DFT results

Calculations on Cs2Zn3SnTe6 [C2/c] (temperature: 300) with r²SCAN+rVV10 yield a r2SCAN Boltzmann-transport lattice thermal conductivity κl along the best-conducting direction at 300 K of 0.59 W/(m K), an isotope-pure κph at T = 300 K, averaged over directions (BTE, r2SCAN) of 0.49 W/(m K), a four-phonon scattering rate of heat-carrying phonons normalized to their total rate at 300 K (Boltzmann equation, r2SCAN functional) of 20.6 %, a thermal-conductivity-weighted median phonon mean free path at 300 K from r2SCAN BTE calculations of 10.9 nm, a κL along a at 300 K (BTE, r2SCAN) of 0.59 W/(m K) and a lattice thermal cond. κ_latt ∥ b (T = 300 K, r2SCAN, Boltzmann eq.) of 0.57 W/(m K).
With r2SCAN meta-GGA, we obtain for Sr2HgGe [Fm-3m] (temperature: 300) a r2SCAN Boltzmann-transport lattice thermal conductivity κl along the best-conducting direction at 300 K of 0.94 W/(m K), an isotope-pure κph at T = 300 K, averaged over directions (BTE, r2SCAN) of 0.95 W/(m K), a four-phonon scattering rate of heat-carrying phonons normalized to their total rate at 300 K (Boltzmann equation, r2SCAN functional) of 10.8 %, a thermal-conductivity-weighted median phonon mean free path at 300 K from r2SCAN BTE calculations of 3.8 nm, a κL along a at 300 K (BTE, r2SCAN) of 0.94 W/(m K) and a lattice thermal cond. κ_latt ∥ b (T = 300 K, r2SCAN, Boltzmann eq.) of 0.94 W/(m K).
Calculations on 2H-WS2 [P63/mmc] with r²SCAN+rVV10 yield a r2SCAN Boltzmann-transport lattice thermal conductivity κl along the best-conducting direction at 300 K of 201.54 W/(m K) and an increase in lattice thermal conductivity on isotopic purification at 300 K (dispersion-corrected r2SCAN) of 36.6 %.
With r2SCAN meta-GGA, we obtain for YNiSb [F-43m] (temperature: 300) a r2SCAN Boltzmann-transport lattice thermal conductivity κl along the best-conducting direction at 300 K of 9.10 W/(m K), an isotope-pure κph at T = 300 K, averaged over directions (BTE, r2SCAN) of 9.33 W/(m K), a four-phonon scattering rate of heat-carrying phonons normalized to their total rate at 300 K (Boltzmann equation, r2SCAN functional) of 12.0 %, a thermal-conductivity-weighted median phonon mean free path at 300 K from r2SCAN BTE calculations of 23.8 nm, a κL along a at 300 K (BTE, r2SCAN) of 9.10 W/(m K) and a lattice thermal cond. κ_latt ∥ b (T = 300 K, r2SCAN, Boltzmann eq.) of 9.10 W/(m K). As measured, YNiSb (F-43m) has a thermal conductivity of 2.3 W/(m K) (300 K, lattice part).
With r2SCAN meta-GGA, we obtain for chalcopyrite ZnGeAs2 a r2SCAN Boltzmann-transport lattice thermal conductivity κl along the best-conducting direction at 300 K of 20.06 W/(m K) and a r2SCAN isotope effect P = (κ_pure − κ_nat)/κ_nat on the lattice thermal conductivity at 300 K of 3.1 %.
Calculations on orthorhombic perovskite CaHfO3 with r2SCAN meta-GGA yield a r2SCAN Boltzmann-transport lattice thermal conductivity κl along the best-conducting direction at 300 K of 5.24 W/(m K).
With r2SCAN meta-GGA, we obtain for Ca2Ge3O8 [R-3m] (temperature: 300) a r2SCAN Boltzmann-transport lattice thermal conductivity κl along the best-conducting direction at 300 K of 16.20 W/(m K), an isotope-pure κph at T = 300 K, averaged over directions (BTE, r2SCAN) of 15.16 W/(m K), a four-phonon scattering rate of heat-carrying phonons normalized to their total rate at 300 K (Boltzmann equation, r2SCAN functional) of 1.9 %, a thermal-conductivity-weighted median phonon mean free path at 300 K from r2SCAN BTE calculations of 60.8 nm, a κL along a at 300 K (BTE, r2SCAN) of 16.20 W/(m K) and a lattice thermal cond. κ_latt ∥ b (T = 300 K, r2SCAN, Boltzmann eq.) of 16.20 W/(m K).
Calculations on Ga3Al5O12 [Cm] (temperature: 300) with r2SCAN meta-GGA yield a r2SCAN Boltzmann-transport lattice thermal conductivity κl along the best-conducting direction at 300 K of 33.47 W/(m K), an isotope-pure κph at T = 300 K, averaged over directions (BTE, r2SCAN) of 22.12 W/(m K), a four-phonon scattering rate of heat-carrying phonons normalized to their total rate at 300 K (Boltzmann equation, r2SCAN functional) of 2.7 %, a thermal-conductivity-weighted median phonon mean free path at 300 K from r2SCAN BTE calculations of 69.9 nm, a κL along a at 300 K (BTE, r2SCAN) of 15.31 W/(m K) and a lattice thermal cond. κ_latt ∥ b (T = 300 K, r2SCAN, Boltzmann eq.) of 33.47 W/(m K).
With r2SCAN meta-GGA, we obtain for LaYO2Te [I4mm] (temperature: 300, grain: 20) a r2SCAN Boltzmann-transport lattice thermal conductivity κl along the best-conducting direction at 300 K of 6.60 W/(m K), an isotope-pure κph at T = 300 K, averaged over directions (BTE, r2SCAN) of 5.26 W/(m K), a four-phonon scattering rate of heat-carrying phonons normalized to their total rate at 300 K (Boltzmann equation, r2SCAN functional) of 10.2 %, a thermal-conductivity-weighted median phonon mean free path at 300 K from r2SCAN BTE calculations of 9.5 nm, a κL along a at 300 K (BTE, r2SCAN) of 6.60 W/(m K) and a lattice thermal cond. κ_latt ∥ b (T = 300 K, r2SCAN, Boltzmann eq.) of 6.60 W/(m K).
Calculations on WSe2 [R3m] with r²SCAN+rVV10 yield a r2SCAN Boltzmann-transport lattice thermal conductivity κl along the best-conducting direction at 300 K of 55.95 W/(m K).
Calculations on Cs2Ag2ZrSe4 [C222] with r²SCAN+rVV10 yield a r2SCAN Boltzmann-transport lattice thermal conductivity κl along the best-conducting direction at 300 K of 0.81 W/(m K).